DFT results

formula	symmetry	system	experimental value	functional	result
chromium sulfide chloride (CrSCl)	No. 57	-	-	r2SCAN+rVV10	ρ$_{calc}$ 3.44 g cm⁻³; E$_{coh}$ per atom 3.93 eV atom⁻¹
Hg$_{3}$TlKSe$_{4}$	No. 12	-	-	r2SCAN+rVV10	ρ$_{calc}$ 7.47 g cm⁻³; E$_{coh}$ per atom 2.31 eV atom⁻¹
α-GeTe	R3m	+2.4% biaxial strain in the (0001) plane	unstrained GeTe (Fm-3m): volume 27.16 Å³/atom (diffraction)	r2SCAN	average volume per atom 28.5 A^3/atom
bismuth bromide (BiBr$_{3}$)	No. 14	-	-	HSE06	computed E$_{gap}$ 3.31 eV
CuPb$_{4}$NaTe$_{5}$	No. 82	-	-	r2SCAN	density of states effective mass of holes m$_{dh}$ 1.206 m_0; energy separation between the highest and second-highest valence bands at the VBM k-point 0.35 eV; conduction-band complexity factor 5.0
antifluorite Na2S	Fm-3m	-	-	GW (G0W0@PBEsol)	computed E$_{gap}$ 4.15 eV
Co$_{3}$NiTlO$_{8}$	No. 12	-	-	r2SCAN+U	highest magnetic moment on any atom 1.08 μ_B; saturation magnetization 0.00 T
Mg3Mn5O12	P1	-	-	PBE	highest magnetic moment on any atom 3.55 μ_B; saturation magnetization 0.00 T; energy change from FM to the most stable non-FM ordering -78 meV per magnetic atom